First-principles data

## AlCrO₄H₂ [Pm, No. 6]
r2SCAN+U results
maximum local magnetic moment: 2.41 μ_B
volume magnetization μ0M: 0.00 T
energy of the lowest non-ferromagnetic order relative to the ferromagnetic state: -27 meV per magnetic atom

## ScPO₄ [I4̄, No. 82], (100) slab, 14.3 Å thick
DFT-PBE results
surface formation energy: 0.8 J/m^2

## Na2IrTl [Fm-3m]
DFT-r2SCAN results
E_form: 0.4 eV atom⁻¹

## GaCsF₃ [Fm3̄m, No. 225]
r2SCAN+rVV10 results
ρ_calc: 4.93 g/cm3
cohesive energy Ec: 4.10 eV atom⁻¹

## Ni₃Ta [Pmmn, No. 59], (100) slab, 4.2 Å thick
optB88-vdW results
remark: doubtful
mean density of states in a window of roughly ±0.2 eV centred on EF: 0.741 states/eV per atom

## PdRhBa [Imma, No. 74]
r2SCAN, for the best-conducting or the mean polarisation results
energy ħω_pl of the lowest plasma resonance (highest-conductivity or mean polarisation): 8.81 eV

## SnZrS₄ [P2/m, No. 10]
r2SCAN+rVV10 results
ρ_calc: 4.05 g/cm3
formation energy with respect to competing phases: 66 meV per atom
cohesive energy Ec: 4.72 eV atom⁻¹

## YSCl [Pmmn, No. 59]
r2SCAN+rVV10 results
cell volume per atom: 26 Å³ per atom

## TiRu3Al2 [P-3m1]
MACE-MPA-0 (machine-learned potential) results
bulk elastic modulus: 206 GPa

## Cu₅Ir₃Ta₂ [P4/mmm, No. 123], nonmagnetic calculation
DFT-PBE results
ρ_calc: 15.02 g/cm3
cohesive energy Ec: 5.85 eV atom⁻¹
total DOS at the Fermi energy: 0.36 per eV per atom

## NpSe2 [P4/nmm]
DFT-r2SCAN results
maximum local magnetic moment: 3.75 μ_B
magnitude of the spin polarisation of the Fermi-level density of states: 28 %

## Mn₂NiLi₃F₁₂ [I4₁md, No. 109]
r2SCAN+U results
ρ_calc: 3.61 g/cm3

## IrKTe₂ [R3̄m, No. 166]
r2SCAN+rVV10 results
cell volume per atom: 28 Å³ per atom

## zinc-blende ZnPo
r2SCAN+rVV10 results
ρ_calc: 7.33 g/cm3
formation energy with respect to competing phases: -260 meV per atom
cohesive energy Ec: 2.34 eV atom⁻¹
observed: density 7.2 g/cm³ (sphalerite)

## In₂Ti [P4/mmm, No. 123]
DFT (LDA) results
computed energy band gap: 0.0 eV

## CuPt-ordered GaP₀.₅As₀.₅ [R3m, No. 160], neutral v_As center, 28 atoms per supercell
DFT (LDA) results
computed widest DOS gap near the Fermi level EF: 0.923 eV
computed gap between the highest occupied and lowest unoccupied levels: 0.000 eV
observed: undoped GaP0.5As0.5 (alloy, F-43m): band gap 2.0 eV (300 K)

## Ni3ZnN [Pm-3m]
PBEsol, quasi-harmonic to first order results
αL (directional mean, 300 K, PBEsol): 10.2 ppm/K
average linear thermal expansion coefficient from 300 to 1000 K calculated with PBEsol: 11.5 ppm/K
thermodynamic Gruneisen parameter γth from PBEsol at T = 300 K: 1.87

## scheelite-type VYO₄
DFT-r2SCAN results
ρ_calc: 4.78 g/cm3
formation energy with respect to competing phases: 23 meV per atom
cohesive energy Ec: 6.63 eV atom⁻¹
observed: VYO4 (I41/amd): density 4.22 g/cm³ (298 K)

## FeZrP [Pnma, No. 62], nonmagnetic calculation
DFT-r2SCAN results
ρ_calc: 7.14 g/cm3
cohesive energy Ec: 5.54 eV atom⁻¹
total DOS at the Fermi energy: 0.735 per eV per atom

## InSrGe [Pnma, No. 62]
r2SCAN+rVV10 results
E_form: -0.6 eV atom⁻¹

## Al₃P₂As [P3m1, No. 156]
DFT-PBE results
minimum optical phonon frequency ω_min at the Γ point (imaginary modes negative): 78.55 cm⁻¹

## SiGeN₂O [P2₁, No. 4]
MACE-MPA-0 (machine-learned potential) results
Debye temperature from elastic wave velocities: 605.7 K

## ordered Na₀.₂₅Li₀.₇₅H [Cmmm, No. 65]
DFT-r2SCAN results
hydrogenic donor binding energy: 35.15 meV
aB* of a hydrogen-like donor: 12.3 Å
static permittivity εs in the screened Coulomb potential of a point charge: 16.3

## TlNiCl3 [Pm-3m]
r2SCAN+rVV10 results
magnetization M: 0.0 Bohr magnetons per atom